## sodium copper magnesium selenide Na2Cu2MgSe4 (#12)
r2SCAN results
volume: 21 Å³ per atom

## AgGaSiSe4 (#82)
r2SCAN results
volume: 25 Å³ per atom

## silver tin antimonide Ag4SnSb (#123), (110)-plane biaxial strain: +0.5%
PET-MAD-S 1.6 (machine-learned potential) results
volume: 20 Å³ per atom

## barium niobium oxide BaNb8O14 (#55)
r2SCAN results
volume: 12 Å³ per atom

## intermetallic MoRh2Al (#123)
PET-OMAD-S (machine-learned potential) results
volume: 14 Å³ per atom

## AuGaGeSe4 (I-4)
r2SCANh results
volume: 25 Å³ per atom

## La2Ta3O8S2 (#58)
r2SCAN results
volume: 15 Å³ per atom

## K2HfCl2I4 (#12)
r2SCAN+D3(BJ)-ATM results
volume: 36 Å³ per atom

## intermetallic LaNiBi (#216)
r2SCAN results
volume: 25 Å³ per atom

## intermetallic La4CuIn3 (#25), +0.5% [010] uniaxial strain
r2SCAN+D3(BJ) results
volume: 30 Å³ per atom

## HgZn2Al2 (Immm)
r2SCAN+rVV10 results
volume: 17 Å³ per atom

## zirconium silver nitride Zr3AgN (#221)
r2SCAN results
volume: 18 Å³ per atom

## strontium lanthanum nickel oxide Sr9LaNi5O20 (#65)
r2SCAN results
volume: 13 Å³ per atom

## intermetallic Hf2Co3Ni4 (#12)
r2SCAN results
volume: 13 Å³ per atom

## intermetallic TaNb3Mo4 (#47)
PBEsol results
volume: 16 Å³ per atom

## YSc5N6 (C2/m)
r2SCAN results
volume: 12 Å³ per atom

## intermetallic BaAg3In (#107)
MACE-MPA-0 (machine-learned potential) results
remark: doubtful: it relaxed to a cell whose proportions differ from the given one's by over 8%
volume: 27 Å³ per atom

## YTiRuSi2 (I-4m2)
r2SCAN results
volume: 17 Å³ per atom

## Sr4CdCl10 (I4/m)
r2SCAN+rVV10 results
volume: 27 Å³ per atom

## Li2Ga2TiGeO8 (#17)
r2SCAN results
volume: 10 Å³ per atom

## intermetallic Ba8Rh3Ag2 (#12)
r2SCAN results
volume: 42 Å³ per atom

## Ga3PAsSb (#20)
PBE0+SOC results
volume: 24 Å³ per atom

## antifluorite Na2Se
revPBE results
volume: 28 Å³ per atom
measured: volume 26.31 Å³/atom (diffraction)

## Mn3Sn (P63/mmc)
r2SCAN results
volume: 17 Å³ per atom
measured: volume 15.77 Å³/atom (diffraction)